First-principles data

As measured, BaB2O4 (R3c) has a density of 3.74 g/cm³. Within DFT-r2SCAN, α-BBO (BBO) is found to have a crystallographic density D$_x$ of 3.72 g/cm3, a decomposition energy (negative if stable) of -16 meV per atom and a cohesive energy E$_c$ of 6.58 eV/atom.
BaAg$_2$S$_2$ [P$\bar{3}$m1] was studied in DFT-r2SCAN, where its crystallographic density D$_x$ equals 5.75 g/cm3, its decomposition energy (negative if stable) equals 19 meV per atom and its cohesive energy E$_c$ equals 3.79 eV/atom.
Li3Pd2H2 [I4/mmm] was studied in DFT-r2SCAN, where its crystallographic density D$_x$ equals 5.34 g/cm3, its decomposition energy (negative if stable) equals 43 meV per atom, its cohesive energy E$_c$ equals 2.92 eV/atom and its total density of states (TDOS) at E$_F$ equals 0.21 per eV per atom.
Within r²SCAN+U, CrNbVO$_6$ [Cmmm] is found to have a crystallographic density D$_x$ of 5.13 g/cm3 and a decomposition energy (negative if stable) of 14 meV per atom.
thallium(I) orthoborate (Tl$_3$BO$_3$) [P6$_3$/m] was studied in r²SCAN+rVV10, where its crystallographic density D$_x$ equals 8.26 g/cm3, its decomposition energy (negative if stable) equals -38 meV per atom and its cohesive energy E$_c$ equals 4.59 eV/atom.
MnF$_2$·2H$_2$O [C2/m] was studied in r²SCAN+rVV10, where its crystallographic density D$_x$ equals 2.72 g/cm3, its decomposition energy (negative if stable) equals 3 meV per atom and its cohesive energy E$_c$ equals 3.93 eV/atom.
Sr$_3$TcN$_3$ [Cmcm] was studied in DFT-PBEsol, where its crystallographic density D$_x$ equals 5.28 g/cm3 and its total density of states (TDOS) at E$_F$ equals 0.36 per eV per atom.
Within optB86b-vdW, LaYSe$_4$ [P4mm] is found to have a crystallographic density D$_x$ of 6.25 g/cm3, a decomposition energy (negative if stable) of 27 meV per atom and a total density of states (TDOS) at E$_F$ of 0.16 per eV per atom.
BaLaFe$_2$O$_6$ [P4/mmm] was studied in r²SCAN+U, where its crystallographic density D$_x$ equals 6.59 g/cm3, its decomposition energy (negative if stable) equals 4 meV per atom and its total density of states (TDOS) at E$_F$ equals 0.10 per eV per atom.
In experiments on FeTiO3 (ilmenite, R-3), the density is 4.8 g/cm³ (specific gravity). iron(II) titanate (FeTiO$_3$) [P$\bar{1}$] was studied in r²SCAN+U, where its crystallographic density D$_x$ equals 4.74 g/cm3 and its decomposition energy (negative if stable) equals -25 meV per atom.
As measured, OsAs2 (Pnnm) has a density of 11.2 g/cm³ (omeiite, 298 K, calculated from cell of natural mineral, about 14% Ru on Os site, X-ray cell) and a = 5.412, b = 6.19, c = 3.013 Å (on the paper's own axes). omeiite (OsAs$_2$) was studied in DFT-PBEsol, where its crystallographic density D$_x$ equals 11.16 g/cm3, its ⟨d$_{NN}$⟩ equals 2.442 angstrom, its cell length a equals 5.428 angstrom, its lattice constant b equals 6.194 angstrom, its cell length c equals 3.010 angstrom and its avg. NN distance at the As site (6 neighbors) equals 2.654 angstrom.
Within DFT-r2SCAN, ThAsS [P4/nmm] is found to have a crystallographic density D$_x$ of 8.31 g/cm3, a decomposition energy (negative if stable) of 29 meV per atom, a cohesive energy E$_c$ of 5.68 eV/atom and a total density of states (TDOS) at E$_F$ of 0.34 per eV per atom.
Within r²SCAN+rVV10, Cs$_4$TeBrCl [I4mm] is found to have a crystallographic density D$_x$ of 4.01 g/cm3 and a cohesive energy E$_c$ of 2.96 eV/atom.
Within DFT-r2SCAN, Li$_3$H$_2$F [Cmc2$_1$] is found to have a crystallographic density D$_x$ of 1.18 g/cm3, a decomposition energy (negative if stable) of 39 meV per atom and a cohesive energy E$_c$ of 3.04 eV/atom.
Mo$_3$O$_5$F [Pmn2$_1$] was studied in DFT-PBE, where its crystallographic density D$_x$ equals 6.26 g/cm3, its decomposition energy (negative if stable) equals 93 meV per atom, its cohesive energy E$_c$ equals 5.82 eV/atom and its total density of states (TDOS) at E$_F$ equals 0.37 per eV per atom.
KMo$_2$As$_2$ [I4/mmm] was studied in DFT-r2SCAN, where its crystallographic density D$_x$ equals 5.69 g/cm3, its cohesive energy E$_c$ equals 3.96 eV/atom and its total density of states (TDOS) at E$_F$ equals 0.14 per eV per atom.
Within r²SCAN+U, perovskite YTiO$_3$ [Pnma] is found to have a crystallographic density D$_x$ of 5.28 g/cm3 and a decomposition energy (negative if stable) of -42 meV per atom.
Within DFT-PBE, SrPt$_2$Si$_2$ [I4/mmm] is found to have a crystallographic density D$_x$ of 9.40 g/cm3, a decomposition energy (negative if stable) of 15 meV per atom, a cohesive energy E$_c$ of 5.21 eV/atom and a total density of states (TDOS) at E$_F$ of 0.51 per eV per atom.
nickel orthotellurate (Ni$_3$TeO$_6$) [R3] was studied in DFT-r2SCAN, where its crystallographic density D$_x$ equals 6.42 g/cm3, its decomposition energy (negative if stable) equals -36 meV per atom and its cohesive energy E$_c$ equals 4.50 eV/atom.
Within r²SCAN+rVV10, La3SnC [Pm-3m] is found to have a crystallographic density D$_x$ of 6.46 g/cm3, a cohesive energy E$_c$ of 5.40 eV/atom and a total density of states (TDOS) at E$_F$ of 0.48 per eV per atom.
Within DFT-r2SCAN, Ca$_3$Y$_5$Cu$_2$Zn$_2$ [P4/mmm] is found to have a crystallographic density D$_x$ of 4.20 g/cm3, a decomposition energy (negative if stable) of 61 meV per atom, a cohesive energy E$_c$ of 3.28 eV/atom and a total density of states (TDOS) at E$_F$ of 0.64 per eV per atom.
AgNCO [R3m] was studied in DFT-r2SCAN, where its crystallographic density D$_x$ equals 4.207 g/cm3, its ⟨d$_{NN}$⟩ equals 1.495 angstrom, its cell length a equals 3.645 angstrom, its cell length c equals 15.43 angstrom and its avg. NN distance at the Ag site (6 neighbors) equals 2.519 angstrom.
Within DFT-r2SCAN, PtB2 [R-3m] is found to have a crystallographic density D$_x$ of 11.39 g/cm3, a decomposition energy (negative if stable) of 459 meV per atom, a cohesive energy E$_c$ of 5.70 eV/atom and a total density of states (TDOS) at E$_F$ of 0.37 per eV per atom.
Within DFT-r2SCAN, LaIr4B4 [P42/n] is found to have a crystallographic density D$_x$ of 13.39 g/cm3, a cohesive energy E$_c$ of 6.99 eV/atom and a total density of states (TDOS) at E$_F$ of 0.25 per eV per atom.